Computed values

formula, symmetry, case, theory, remark, computed smallest direct gap [eV], measured
wurtzite AlN, P63mc, "+2.4% biaxial strain in the (0001) plane, other dimensions held", DFT (LDA), -, 3.595, "unstrained AlN (adamantine, P63mc): band gap 6.2 eV (300 K)"
SrLaGaO₄ (strontium lanthanum gallate), "I4mm, tetragonal", -, vdW-DF-cx, -, 3.578, -
GeBi2Te4, -, "sheet, two layers, parallel, Te over Bi", DFT (LDA), -, 0.673, -
PbFCl-type BaFCl, -, -, PBE0@PBE, -, 7.612, -
BSb, -, "sheet, two layers, parallel, Sb over B", LDA+SOC, doubtful: the gap is so narrow that the bands may be crossed or inverted, 0.393, -
zinc-blende beryllium selenide, -, "-2.25% (001) biaxial strain, out-of-plane dimension fixed", GW (G0W0 from PBE), -, 6.055, "unstrained BeSe (zincblende, F-43m): smallest direct gap 5.5 eV (direct gap at zone centre)"
wurtzite CdTe, P63mc, -, PW91, -, 0.747, "CdTe (wurtzite, P63mc): band gap 1.53 eV (nanostructure, micro-photoluminescence)"
SrMg₂N₂, "P-3m1, trigonal", [11-20] axis strained uniaxially by +0.8%, HSE06@PBE, -, 2.940, -
B1 strontium selenide, -, -, DFT-PBE, -, 2.814, "smallest direct gap 4.47 eV (NaCl structure, 2 K, at X)"
hexagonal diamond Si, P63/mmc, at 4 GPa, GW (G0W0 from PBE), -, 1.760, Si (Fd-3m) at ambient pressure: smallest direct gap 3.4 eV (300 K)
rutile SnO2, P42/mnm, "+4.5% biaxial strain in the (001) plane, other dimensions held", GW (G0W0 from PBE), -, 1.248, "unstrained SnO2 (rutile, P42/mnm): band gap 3.5 eV"
ordered AlAs₀.₆₂₅Sb₀.₃₇₅, "Cm, monoclinic", with the lattice vectors of Ga₈As₅Sb₃, HSEsol, -, 1.290, -
CaCdC₂O₆, "R-3, rhombohedral", -, PBE0@PBE, -, 7.160, -
cubic boron nitride, -, +1% (001) biaxial strain, GW (G0W0 from PBE), -, 10.80, "BN (hexagonal (h-BN), P63/mmc): smallest direct gap 6.45 eV (film, doped, 300 K, photocurrent excitation spectroscopy)"
Sr2HfSnS6, P-3m1, -, DFT-PBEsol, -, 0.606, -
2H-gallium phosphide, -, "(10-10) surface plane, 13.5 Å thick film", PBE0@PBE, -, 2.903, "GaP (wurtzite, P63mc): band gap 2.13 eV (nanostructure, 4 K)"